Crystal; Space group; Case; Method; Remark; Result; measured
NaCl-type barium selenide; -; -; PBE; -; formation energy -2.1 eV/atom; formation enthalpy = -89 kcal/mol, or -1.93 eV/atom (298.15 K)
zinc-blende BP; F-43m; -1.5% biaxial strain in the (111) plane; PBEsol; -; "lattice constant a 4.483 Å; density 3.082 g/cm³; mean distance to the nearest neighbour 1.936 Å; shortest distance from P to its first shell of neighbours 1.936 Å; longest distance from P to its first shell of neighbours 1.956 Å; strain normal to the (111) plane 0.335 %"; unstrained BP (F-43m): a = 4.538 Å, density = 2.9 g/cm³
B1 sodium chloride; -; -; GW (G0W0 from PBE); -; calculated smallest direct gap 8.107 eV; band gap = 8.5 eV
2H-BaCoO3; P63/mmc; double counting: following, kelvin: 300; PBEsol+DMFT at 300 K; -; magnetic ions' share of the states at the poorer edge of the gap by DMFT, taken as 0 if there is no gap or a wide band sets it 0.0 %; -
α-BeCl2; Ibam; -; r²SCAN+D3; -; "highest vibration at Γ, without the longitudinal shift 696 cm⁻¹; frequency of the strongest Raman line 339 cm⁻¹; scattering efficiency of the strongest Raman line above 50 cm⁻¹ 66.4 10⁻⁹ per cm and steradian; share of the strongest Raman line in the area of all above 50 cm⁻¹, longitudinal ones aside 51 %; scattering efficiency of all the Raman lines above 50 cm⁻¹, longitudinal ones aside 130.2 10⁻⁹ per cm and steradian"; -
RaLu2O4 (radium lutetium oxide); No. 63; -; HSE06; -; formation energy -3.2 eV/atom; -
Cu2(AsO4)Br; No. 11; -; r²SCAN+rVV10; -; volume 14 Å³/atom; -
Mg2NiN2 (magnesium nickel nitride); No. 139; -; PBE; -; "density 3.90 g/cm³; energy above competing phases 120 meV/atom; cohesive energy 4.03 eV/atom; states at Fermi level 0.29 per eV per atom"; -
ordered Na0.5Li0.5Br; No. 123; -; PW91; doubtful: it includes the strain energy of another functional's geometry; energy of mixing from NaBr and LiBr in the Fm-3m structure 29.81 meV/atom; -
Ce4N4Te3; No. 38; -; r²SCAN with independent particles and r²SCAN's gap; -; "electronic permittivity by independent particles 31.87; spread of the onset of absorption between polarisations 0.12 eV"; -
CuPN2; R-3m; -; r²SCANh; -; volume 9 Å³/atom; -
InAl2N3; P3m1; -; PBEsol; -; "elastic constant C33 380.4 GPa; elastic constant C44 68.88 GPa; Poisson's ratio (Hill average) 0.289; Vickers hardness (empirical estimate) 12.84 GPa; longitudinal speed of sound in a polycrystal 7.697 km/s; transverse speed of sound in a polycrystal 4.193 km/s"; -
Ba2SiTe4; P21/m; -; r2SCAN; -; volume 38 Å³/atom; -
RaSn(BO3)2; No. 148; -; r²SCAN+rVV10; -; calculated least direct gap 4.53 eV; -
PdAl2Cl8 (palladium aluminum chloride); No. 14; -; r²SCAN+rVV10; -; "density 2.51 g/cm³; energy above competing phases 48 meV/atom; cohesive energy 3.54 eV/atom"; density = 2.35 g/cm³ (directly measured density)
KNaS (potassium sodium sulfide); No. 62; -; r²SCAN+rVV10; -; calculated band gap 3.2 eV; -
Cs4EuSi2Te6; P-31m; -; PBE; -; magnetic moment 0.5 μB/atom; -
ScTc; Pm-3m; -; r2SCAN; -; volume 17 Å³/atom; -
ordered Ga0.125Al0.875As; No. 115; under biaxial strain of +3% in the (001) plane; HSE06; -; calculated smallest direct gap 1.786 eV; -
V2MoS6 (vanadium molybdenum sulfide); No. 136; -; PBEsol; -; "density 4.196 g/cm³; mean distance to the nearest neighbour 2.258 Å; lattice constant a 5.695 Å; lattice constant c 9.522 Å; mean distance from the S site to its 3 nearest neighbours 2.327 Å"; -
rock-salt titanium carbide; No. 225; +1.12% shear, axes [110] and [001]; MACE-MPA-0 (machine-learned potential); -; lowest optical phonon at the zone centre (negative if imaginary) 460.2 cm⁻¹; -
RbPdCrF6; F-43m; -; r2SCAN; -; "density 4.34 g/cm³; energy above competing phases 38 meV/atom; cohesive energy 4.04 eV/atom"; -
TiWO4; C2/m; wavelength: 633, thickness: 200; PBEsol, from the optical spectrum; -; plasma energy of the free electrons 2.32 eV; -
intermetallic Gd6PdGa3; No. 71; -; a learned potential, harmonic, on a structure that the potential relaxed and DFT didn't; -; "lowest optical phonon at Γ (negative if imaginary) by a learned potential 37 cm⁻¹; highest phonon at Γ without the LO shift by a learned potential 188 cm⁻¹; lowest phonon among the waves that double the cell (negative if imaginary) by a learned potential 18 cm⁻¹; most imaginary phonon (negative, or 0 if there is none) by a learned potential 0 cm⁻¹; top of the phonon spectrum by a learned potential 189 cm⁻¹; mean phonon frequency by a learned potential 97 cm⁻¹"; -